Within r2SCAN+D3(BJ)-ATM, WAlInO₆ (P3̄1c, #163) (+2% (0001) biaxial strain) is found to have a V/N of 11.1 A^3/atom. Within r²SCAN, Ge₅Si₁₁ (P1, #1) is found to have a frequency of the strongest IR mode of 165 cm-1, an IR intensity of the most intense mode of 0.72 km/mol, a total infrared intensity of 12.1 km/mol and a maximum polar-mode LO frequency ω_LO of 499 cm-1. ordered Mg₀.₄Zn₀.₆O (Cm, #8) (with the lattice vectors of Cd₂Zn₃O₅) was studied in GGA-PBEsol, where its lowest Γ-point phonon frequency excluding acoustic modes (imaginary reported as negative) equals 109.4 cm-1. Within r²SCAN, Ni₆Sc₁₂Te (Im3̄, #204) is found to have an ε″ (interband, 0.5 eV) of 37, an ε″ (interband, 0.75 eV) of 50, an ε″ (interband, 1 eV) of 40, an ε″ (interband, 1.25 eV) of 32, an ε″ (interband, 1.5 eV) of 20 and an ε″ (interband, 2 eV) of 21. Within r²SCAN, MgPtSi (Pnma) is found to have a modulus of elasticity in shear of 36.5 GPa, a modulus of elasticity of 100 GPa, a Poisson's ratio σ of 0.37, a ρ of 8.57 g/cc, a bulk modulus (K) of 127 GPa and a Ranganathan–Ostoja-Starzewski anisotropy index of 1.5. Within r²SCAN, perovskite-type cadmium metagermanate is found to have a ρ of 7.480 g/cc, a nearest-neighbor distance averaged over all atoms of 1.975 Å, a unit cell dimension a of 5.290 Å, a b lattice parameter of 7.465 Å, a c of 5.240 Å and an avg. NN distance at the Ge site (6 neighbors) of 1.919 Å. In the lab, it shows a = 5.261, b = 7.426, c = 5.211 Å (diffraction, on the paper's own axes). In the lab, CdGeO3 (diopside type, C2/c) shows a density of 5.7 g/cm³ (direct density measurement). Within r²SCAN, 3R-CuYO₂ (species: O2, start: crystal) is found to have a gravimetric O₂ uptake in the first step of 4.3 %. Be₂ZnSe₃ (Cc, #9) was studied in phonons at Γ and the response to a field (r2SCAN), where its zero-frequency dielectric constant ε(0) given to AMSET equals 8.3 and its effective POP energy equals 45 meV. Within DFT-LDA, PtVSe₂Te₂ (Cm, #8) (spiral order, spins rotating in 120° steps) (remark: doubtful) is found to have a total energy difference ΔE relative to the FM-initialised state of 11.14 meV per V atom. Within r²SCAN, the (001) face of Ag₄P₂S₇ (C2/c, #15) (top layer Ag, then S, from the bulk band edges) is found to have a surface electron affinity (EA) of 3.77 eV. Within HSE, electrons in TmBi (thulium monobismuthide) (Fm3̄m, #225) is found to have a (S²σ/τ)_max at T = 300 K of 1.1 ×10¹⁰ W/(m K² s), a (S²σ/τ)_max at T = 600 K of 4.4 ×10¹⁰ W/(m K² s) and a (S²σ/τ)_max at T = 900 K of 9.7 ×10¹⁰ W/(m K² s). Within r²SCAN, TiCrNaO₄ (Pnma, #62) is found to have a maximum local magnetic moment of 2.36 μB, a volume magnetization μ_0M of 0.00 T and an energetic preference for ferromagnetism over the lowest-lying alternative ordering of -8.2 meV per magnetic atom. TbI₃O₉ (P2₁/c, #14) was studied in HSE (remark: 4f levels left out), where its calculated bandgap equals 5.01 eV. Within BEEF-vdW, VTiS₃ (P2₁/m, #11) (remark: doubtful: it includes the strain energy of another functional's geometry) is found to have a formation energy per atom of -1.22 eV per atom. HoB₁₂H₁₂ (C2/c, #15) was studied in HSE (remark: 4f moments left out), where its largest magnitude of the magnetisation integrated over one Ho-centred atomic sphere equals 0.20 μB. C₁₄H₄₀Si₆ (P1̄, #2) was studied in r2SCAN+rVV10 shifted to the HSE06 gap, where its direct optical absorption onset E_onset at 1 μm⁻¹ equals 6.25 eV, its calculated excess of the optical onset over the energy gap equals 0.19 eV, its direct optical absorption onset E_onset at 10 μm⁻¹ equals 7.45 eV, its α_direct at λ = 589 nm equals 0.00 per μm and its ideal solar cell efficiency for a 0.5 μm thick absorber with direct absorption only equals 0.0 %. Within GGA-PBEsol, Ni3Sn (P63/mmc) (-1.6% biaxial strain in the (10-10) plane) (remark: without LO-TO splitting) is found to have a highest Γ-point phonon frequency of 293 cm-1. The (201) face of TiHf₂N₂ (C2/m, #12) was studied in r²SCAN, where its workfunction equals 2.80 eV. Within r2SCAN with HSE06 band edges, the point defect V_{Li} in AlLiK₂P₂ (Ibam, #72) (Δμ at the growth limit of lowest defect ΔH_f) (remark: further charges may be stable) is found to have an E_f(q = 0, E_F = E_VBM) of 1.30 eV and an E_f(q = -1, E_F = E_VBM) of 1.63 eV. SrPS₄ (P1̄, #2) was studied in r²SCAN (remark: doubtful), where its effective mass of electrons equals 2.11 m₀. P₄SO₆ (P2₁/c, #14) (external pressure of 3 GPa) was studied in rVV10, where its V/N equals 14.1 A^3/atom. KAs (P2₁2₁2₁, #19) was studied in HSE, where its calculated bandgap equals 1.37 eV. Ga₂Te₂S (Imm2, #44) was studied in r2SCAN+rVV10, where its ratio of bulk to shear moduli (K/G) equals 1.51, its longitudinal sound velocity v_L equals 3.39 km/s, its sound velocity v_T (shear mode) equals 2.01 km/s, its average speed of sound equals 2.23 km/s, its Debye characteristic temperature equals 218 K and its amorphous limit of the lattice thermal conductivity equals 0.44 W/(m·K). LaYPd4Ga2 (P-6m2) was studied in r²SCAN, where its hyperbolic window width equals 0.00 eV and its average imaginary part of the interband relative permittivity (800–2500 nm) equals 28. Within HSE06, on the structure from r2SCAN, NiBa₄O₅ (P4/nmm, #129) is found to have an ε_∞ of 3.87. wurtzite BP (P63mc) (+4.5% shear strain between [1-100] and [11-20]) was studied in DFT-LDA, where its calculated direct band gap equals 2.154 eV. As measured, BP (F-43m) has a smallest direct gap of 4.25 eV (film, photo- and electroreflectance). amorphous Ge15Te45Se40 was studied in r2SCAN+rVV10 (remark: a learned potential made the glass; this method failed its lab check; its conductivities tend to be low), where its Allen-Feldman thermal conductivity at 100 K equals 0.120 W/(m·K), its Allen-Feldman thermal conductivity at 150 K equals 0.124 W/(m·K), its Allen-Feldman thermal conductivity at 200 K equals 0.126 W/(m·K), its Allen-Feldman thermal conductivity at 250 K equals 0.127 W/(m·K), its Allen-Feldman thermal conductivity at 400 K equals 0.128 W/(m·K) and its Allen-Feldman thermal conductivity at 500 K equals 0.128 W/(m·K). The point defect Al_{Mg} in sodalite-type Mg₄P₆N₁₂S (Δμ at the growth limit of lowest defect ΔH_f) was studied in r2SCAN with HSE06 band edges, where its E_f(q = +1, E_F = E_VBM) equals -2.69 eV, its E_f(q = 0, E_F = E_VBM) equals 2.77 eV, its E_f(q = -1, E_F = E_VBM) equals 7.96 eV, its E_f(q = -2, E_F = E_VBM) equals 14.36 eV and its E_f(q = -3, E_F = E_VBM) equals 20.48 eV. Within HSE06+SOC, holes in Sc₂TeS₂ (Immm, #71) is found to have a Seebeck coefficient at 300 K and a carrier concentration of 1e+18 cm⁻³ of 373 uV/K, a Seebeck coefficient at 300 K and a carrier concentration of 1e+19 cm⁻³ of 187 uV/K, a Seebeck coefficient at 300 K and a carrier concentration of 1e+20 cm⁻³ of 61 uV/K and a Seebeck coefficient at 300 K and a carrier concentration of 1e+21 cm⁻³ of 34 uV/K. Within PBEsol+DMFT, Ti3NiS6 (R-3) (+1.5% uniaxial strain along [1-100]) is found to have a long-time d-shell moment in the paramagnet (maximum over sites) of 0.315 μB, a maximum equal-time d-shell moment of 1.500 μB and a quasiparticle mass enhancement of 1.464. Within r²SCAN, the (110) face of Ga₅Pd (I4/mcm, #140) (top layer a half-occupied layer of Ga, then Ga) is found to have an E_surf of 0.77 J m-2. NaCo₂(SeO₄)₂(OH)·H₂O (Cm, #8) was studied in r2SCAN+U, where its Néel temperature T_N equals 5.6 K, its mean-field ordering temperature equals 11 K, its Weiss temperature equals -13 K, its bandwidth of the spin-wave dispersion equals 1.9 meV, its maximum spin wave speed c_max equals 0.85 km/s and its minimum spin-wave velocity equals 0.24 km/s.